First-principles data

r2SCAN gives ZnZr2Sb3 (P-4m2, no. 115) an energy above hull of 5 meV/atom, a cohesive energy of 4.01 eV/atom, a states at Fermi level of 0.47 per eV per atom, an unenhanced Sommerfeld coefficient of 6.66 mJ/(mol K²), a density of 7.51 g/cm³ and a formation energy with spin-orbit coupling of -0.596 eV/atom. r2SCAN+rVV10 predicts that BaIr (P63/mmc) has an energy above hull of 38 meV/atom, a cohesive energy of 5.16 eV/atom, a states at Fermi level of 0.66 per eV per atom, an unenhanced Sommerfeld coefficient of 3.12 mJ/(mol K²), a density of 7.70 g/cm³ and a formation energy with spin-orbit coupling of -0.248 eV/atom. r2SCAN predicts that ordered In0.5Al0.5F3 (R-3, no. 148) has a vibrational entropy (50 K) of 5.6 J/(mol K), a vibrational entropy (100 K) of 21.6 J/(mol K), a vibrational entropy (200 K) of 56.0 J/(mol K), a vibrational entropy (298 K) of 84.8 J/(mol K), a vibrational entropy (600 K) of 146.0 J/(mol K) and a vibrational entropy (1000 K) of 194.8 J/(mol K). PBEsol+DMFT predicts that V2LaSi2C (P4/mmm, no. 123) has an electronic heat capacity coefficient γ of 11.670 mJ/(mol K²). r2SCAN predicts that bulk Cu10Sb3 has a volume change on forming from the elements of -11.7 %, a heat of formation of 108.0 kJ/mol and an energy above competing phases of 108 kJ/mol. r2SCAN gives Ag2AsO4 (Fddd, no. 70) an energy above hull of 0.0 meV/atom, a cohesive energy of 3.64 eV/atom, a states at Fermi level of 0.26 per eV per atom, an unenhanced Sommerfeld coefficient of 4.27 mJ/(mol K²) and a density of 6.22 g/cm³. r2SCAN predicts that SrPd3P (P4mm) has an energy above hull of 15 meV/atom, a cohesive energy of 4.34 eV/atom, a states at Fermi level of 0.36 per eV per atom, an unenhanced Sommerfeld coefficient of 4.25 mJ/(mol K²) and a density of 7.70 g/cm³. r2SCAN gives ordered Mg1.5Zn0.5Ni (Fd-3m, no. 227) an energy above hull of 0.0 meV/atom, a cohesive energy of 2.84 eV/atom, a states at Fermi level of 0.62 per eV per atom, an unenhanced Sommerfeld coefficient of 4.41 mJ/(mol K²) and a density of 4.58 g/cm³. r2SCAN predicts that Sn8In2Ba (C2/m, no. 12) has an energy above hull of 142 meV/atom, a cohesive energy of 3.06 eV/atom, a states at Fermi level of 0.41 per eV per atom, an unenhanced Sommerfeld coefficient of 10.8 mJ/(mol K²), a density of 6.52 g/cm³ and a formation energy with spin-orbit coupling of -0.068 eV/atom. r2SCAN predicts that PtSi (P4/nmm, no. 129) has an energy above hull of 71 meV/atom, a cohesive energy of 5.79 eV/atom, a states at Fermi level of 0.12 per eV per atom, an unenhanced Sommerfeld coefficient of 0.54 mJ/(mol K²), a density of 12.76 g/cm³ and a formation energy with spin-orbit coupling of -0.590 eV/atom. Experimentally, PtSi (MnP type, Pnma) has a density of 12.4 g/cm³. Experimentally, PtSi (Pnma) has a formation enthalpy of -120 kJ/mol, or -0.62 eV/atom (298.15 K). PBEsol+DMFT gives Pt2Co5NiGe4 (Fmm2) an electronic heat capacity coefficient γ of 68.87 mJ/(mol K²). PBEsol predicts that NiAs-type SnCu (P63/mmc) has an entropy at 298.15 K of 78.58 J/(mol K). r2SCAN gives V2Co4Ni3 (C2/m) an energy above hull of 81 meV/atom, a cohesive energy of 4.74 eV/atom, a states at Fermi level of 0.96 per eV per atom, an unenhanced Sommerfeld coefficient of 20.43 mJ/(mol K²) and a density of 8.59 g/cm³. PET-OMat, harmonic, at constant volume, on a structure that the potential relaxed and DFT didn't predicts that AuSr3PO2 (P3m1, no. 156) has a harmonic heat capacity at 298 K by a learned potential of 161.0 J/(mol K). r2SCAN, harmonic, at constant volume predicts that Pb2Pd3Te (Cmcm, no. 63) has a harmonic heat capacity at 298 K by r2SCAN of 147.0 J/(mol K). r2SCAN gives BaCaAg (Pmm2) an energy above hull of 64 meV/atom, a cohesive energy of 2.48 eV/atom, a states at Fermi level of 0.75 per eV per atom, an unenhanced Sommerfeld coefficient of 5.31 mJ/(mol K²) and a density of 3.86 g/cm³.